{"compound": "Tl2CdSnO6", "space_group": "R3", "method": "r2SCAN meta-GGA", "computed band gap E_g [eV]": 0.3}
{"compound": "Sr6YAl(BO3)6", "space_group": "R-3", "system": "neutral O vacancy, site 18f at 0.03 0.87 0.15, O-rich", "method": "r2SCAN meta-GGA", "defect formation energy without geometry optimisation [eV]": 6.72, "ΔM_tot [μB]": 0.0}
{"compound": "Ni2B", "space_group": "I4/mcm", "method": "r2SCAN meta-GGA", "shear elastic modulus [GPa]": 114, "Young's modulus (Y) [GPa]": 300}
{"compound": "ZnTeO4", "space_group": "P2_1/c", "system": "(011) slab", "method": "r2SCAN+rVV10", "valence band maximum below the vacuum level [eV]": 7.7}
{"compound": "FrNa2BS3", "space_group": "Pmmn", "method": "r2SCAN+rVV10", "energy above the convex hull [meV/atom]": 0.0, "density [g/cm^3]": 3.60, "SOC-corrected formation energy [eV per atom]": -1.167}
{"compound": "Ti2TaMo", "space_group": "Immm", "method": "r2SCAN meta-GGA", "orbital-resolved DOS at E_F for Ti 3d (eV⁻¹ per Ti atom)": 1.22, "orbital-resolved DOS at E_F for Ta 5d (eV⁻¹ per Ta atom)": 0.77, "orbital-resolved DOS at E_F for Mo 4d (eV⁻¹ per Mo atom)": 0.47}
{"compound": "Pd2SnSb", "space_group": "Pbcm", "system": "119Sn Mössbauer spectrum", "method": "r2SCAN meta-GGA", "Sn Mössbauer isomer shift with respect to CaSnO3 or SnO2 [mm/s]": 1.97, "quadrupole splitting (QS) at the Sn site [mm/s]": -0.38, "zz component of the Sn electric-field-gradient tensor in its principal axis system [×10²¹ V/m²]": 4.51, "Sn-site field-gradient asymmetry parameter": 0.35}
{"compound": "NbVMoO6", "space_group": "C2/c", "method": "r2SCAN+U", "energy above the convex hull [meV/atom]": 69, "density [g/cm^3]": 5.60}
{"compound": "Y6TiV5O24", "space_group": "I-4m2", "method": "r2SCAN+U", "shear elastic modulus [GPa]": 48, "Young's modulus (Y) [GPa]": 129}
{"compound": "HgAl2O4", "space_group": "P-42m", "method": "DFT (PBEsol)", "remark": "without LO-TO splitting", "highest optical phonon frequency at Γ [1/cm]": 739}
{"compound": "BaCu3O4", "space_group": "Cmmm", "system": "at 600 K", "method": "r2SCAN meta-GGA", "median v_g (heat carriers, lowest-κ direction) [km s⁻¹]": 1.8, "median lifetime of phonons carrying heat along the worst-conducting direction [ps]": 4.5}
{"compound": "AuScSnTe3", "space_group": "P2_1/m", "system": "conduction electrons", "method": "HSE06 + spin-orbit coupling", "(S²σ/τ)_max at T = 300 K [×10¹⁰ W/(m K² s)]": 14, "(S²σ/τ)_max at T = 600 K [×10¹⁰ W/(m K² s)]": 35, "(S²σ/τ)_max at T = 900 K [×10¹⁰ W/(m K² s)]": 49}
{"compound": "Sr2Pd3ZnSn4", "space_group": "P-4m2", "method": "r2SCAN meta-GGA", "5p orbital population per Sn atom (occupied states)": 3.1, "band center ε_5p − E_F of occupied Sn states [eV]": -2.66}
{"compound": "BaTeSe3", "space_group": "Pnma", "method": "r2SCAN+rVV10 shifted to the HSE06 gap", "n (E ∥ a, λ = 589 nm)": 3.26, "n_b(589 nm)": 3.76, "index of refraction along c at a wavelength of 589 nm": 3.56}
{"compound": "Ba2GaSbS5", "space_group": "Pnma", "method": "r2SCAN+rVV10", "shear elastic modulus [GPa]": 19.8, "Young's modulus (Y) [GPa]": 49.7, "negative ratio of transverse to axial strain": 0.26, "density [g/cm^3]": 4.31, "bulk modulus −V(∂P/∂V) [GPa]": 33.6, "A_U": 0.58}
{"compound": "BaSrAg3", "space_group": "Cmcm", "system": "(001) slab, top layer BaSrAg3, then BaSrAg3", "method": "r2SCAN meta-GGA", "surface energy γ [J m-2]": 0.6}
{"compound": "Hf2Ga3C4", "space_group": "P6_3/mmc", "method": "r2SCAN meta-GGA", "magnetization M [μB per atom]": 0.0}
{"compound": "MnCoSi", "space_group": "P-62m", "method": "r2SCAN meta-GGA", "real relative permittivity (n² − k²) at 633 nm": 12, "imaginary permittivity ε″ at 633 nm": 25}
{"compound": "tetragonal Ni2B(110)/tetragonal GeO2(100)", "method": "r2SCAN+rVV10", "remark": "this method failed a lab check: work of separation", "ideal work of separation (W_sep) [J m-2]": 1.56}
{"compound": "Ba2SeS", "space_group": "R-3m", "system": "electrons", "method": "HSE06 + spin-orbit coupling", "thermopower S with 1e+18 carriers/cm³ at 900 K [μV/K]": -640, "thermopower S with 1e+19 carriers/cm³ at 900 K [μV/K]": -442, "thermopower S with 1e+20 carriers/cm³ at 900 K [μV/K]": -249, "thermopower S with 1e+21 carriers/cm³ at 900 K [μV/K]": -92}
{"compound": "Na2BrF8", "space_group": "C2/m", "method": "r2SCAN meta-GGA", "energy above the convex hull [meV/atom]": 35, "E_coh [eV per atom]": 2.55, "density [g/cm^3]": 3.00}
{"compound": "NbPtGe", "space_group": "Pnma", "method": "r2SCAN meta-GGA", "computed band gap E_g [eV]": 0.0, "observed": "band gap 0 eV (metallic, no gap)"}
{"compound": "Ru2PtAl3", "space_group": "Cmmm", "method": "r2SCAN meta-GGA", "compression modulus [GPa]": 220}
{"compound": "W3Mo", "space_group": "Immm", "system": "(101) slab, top layer a half layer of Mo, then W", "method": "r2SCAN meta-GGA", "surface energy γ [J m-2]": 3.9}
{"compound": "Fe3Al2B2", "space_group": "Cmmm", "method": "r2SCAN meta-GGA", "density [g/cm^3]": 5.77, "energy relative to competing phases [meV/atom]": 29, "E_coh [eV per atom]": 5.06, "DOS at the Fermi level [per eV per atom]": 0.34}
{"compound": "HfGe3Zr4N2", "space_group": "Fmmm", "method": "DFT (PBEsol)", "minimum optical phonon frequency ω_min at the Γ point (imaginary modes negative) [1/cm]": -136.5}
{"compound": "ScRuAuZn", "space_group": "Pmmm", "method": "r2SCAN meta-GGA", "Au–Zn nearest-neighbor distance [angstrom]": 2.71, "Sc–Ru nearest-neighbor distance [angstrom]": 2.71}
{"compound": "Mg7InSn2", "space_group": "I4/mmm", "method": "r2SCAN meta-GGA", "real relative permittivity (n² − k²) at 633 nm": 12, "imaginary permittivity ε″ at 633 nm": 39}
{"compound": "Ga2Te2S", "space_group": "Cc", "method": "r2SCAN+rVV10", "average QTAIM charge of Ga [e]": 0.90, "average QTAIM charge of Te [e]": -0.44, "average QTAIM charge of S [e]": -0.91}
{"compound": "Mo2C/c-BN(001) stack", "method": "r2SCAN meta-GGA", "specific interfacial energy [J m-2]": 4.67}
{"compound": "orthorhombic Si2N2O(100)/tetragonal SnO2(101), lattice match 2", "method": "r2SCAN+rVV10", "shortest film–substrate distance [angstrom]": 1.69}
{"compound": "LaDyCo4B2C2", "space_group": "Amm2", "system": "1 + 1 superlattice", "method": "r2SCAN meta-GGA", "remark": "not the ground state", "average volume per atom [Å³/atom]": 12}